Simulation summary

Experimentally, HfSrO3 (Pnma) has a = 4.069 Å (perovskite, on the paper's own axes). With r²SCAN, we obtain for orthorhombic perovskite HfSrO3 [Pnma] a cell parameter a of 5.798 Å, a b of 8.164 Å and a c of 5.768 Å. In the lab, unstrained GaN (3C, F-43m) shows a = 4.52 Å (298 K). In the lab, unstrained GaN (zincblende, F-43m) shows a density of 6.095 g/cm³. Calculations on cubic GaN (+0.75% uniaxial strain parallel to [111]) with r²SCAN yield a cell parameter a of 4.514 Å, a density of 6.048 g/cm³, an avg. NN distance r_NN of 1.953 Å, a shortest Ga–X distance (X in the first shell) of 1.953 Å, a longest center-to-vertex distance in the Ga coordination polyhedron of 1.959 Å and an average strain perpendicular to the loading direction of -0.128 %. With r²SCAN, we obtain for tetragonal PtCoSi [P4/nmm] a cell parameter a of 3.576 Å, a c of 5.905 Å, a density of 12.41 g/cm³, an avg. NN distance r_NN of 2.296 Å, a shortest Si–X distance (X in the first shell) of 2.260 Å and a longest center-to-vertex distance in the Si coordination polyhedron of 2.643 Å. In experiments on C4H6N4O3S2 (P-1), a = 5.282, b = 8.929, c = 9.352 Å (single crystal, 100 K, single-crystal X-ray diffraction, on the paper's own axes). With r²SCAN+D3(BJ), we obtain for triclinic C4H6N4O3S2 [P-1] a cell parameter a of 5.233 Å, a b of 8.819 Å, a c of 9.233 Å, a density of 1.856 g/cm³, an avg. NN distance r_NN of 1.223 Å and a shortest O–X distance (X in the first shell) of 1.233 Å. With r²SCAN, we obtain for AuCuIn2Bi4 [P3m1] (+0.5% biaxial strain in the (0001) plane) a cell parameter a of 4.550 Å, a c of 12.31 Å, a density of 9.972 g/cm³, an avg. NN distance r_NN of 2.925 Å, a shortest In–X distance (X in the first shell) of 2.898 Å and a longest center-to-vertex distance in the In coordination polyhedron of 3.471 Å. Calculations on trigonal WTaS2Se2 [P3m1] with r²SCAN+D3(BJ) yield a cell parameter a of 3.308 Å, a c of 12.65 Å, a density of 8.129 g/cm³ and an avg. NN distance r_NN of 2.476 Å. As measured, CePt (Cmcm) has a = 3.884, b = 10.845, c = 4.516 Å (diffraction, on the paper's own axes). With revPBE, we obtain for CePt [Cmcm] a cell parameter a of 3.887 Å, a b of 11.212 Å and a c of 4.436 Å. With r²SCAN, we obtain for Ga substituting for Hg in CdHgSTe [I212121] (1 in 8) a cell parameter a of 6.239 Å, a b of 6.255 Å, a c of 12.36 Å, a mean dopant–neighbour distance over the 4 closest atoms of 2.508 Å and a ΔV_atom/V_atom of -0.469 %. With r²SCAN, we obtain for orthorhombic Pd2CaSrO6 [Amm2] (-1.6% uniaxial strain parallel to [010]) a cell parameter a of 7.515 Å, a b of 3.089 Å, a c of 10.08 Å, a density of 6.195 g/cm³, an avg. NN distance r_NN of 2.089 Å and a shortest Pd–X distance (X in the first shell) of 1.996 Å. With r²SCAN, we obtain for a rhodium-for-vanadium substitution (Rh_V) (12-fold site) in tetragonal V5Se4 [I4/m] (substituted fraction x = 1/15) (remark: doubtful: the cells may differ in a second way, such as a distortion that only some of them made, so their differences needn't come from the stated change) a cell parameter a of 9.102 Å, a c of 3.586 Å, a mean dopant–neighbour distance over the 12 closest atoms of 2.628 Å and a ΔV_atom/V_atom of 3.579 %. Calculations on monoclinic HgAg2GeS3Te [Cm] with r²SCAN yield a cell parameter a of 8.342 Å, a b of 8.043 Å, a c of 7.194 Å, a density of 5.924 g/cm³, an avg. NN distance r_NN of 2.404 Å and a conventional unit cell angle β of 124.1 degrees. Experiment gives ZnCu2GeSe4 (I-42m) a = 5.606 Å (reported as stannite, Cu/Zn disorder likely, X-ray diffraction). Calculations on stannite ZnCu2GeSe4 with vdW-DF3-opt2 yield a cell parameter a of 5.609 Å and a c of 11.231 Å.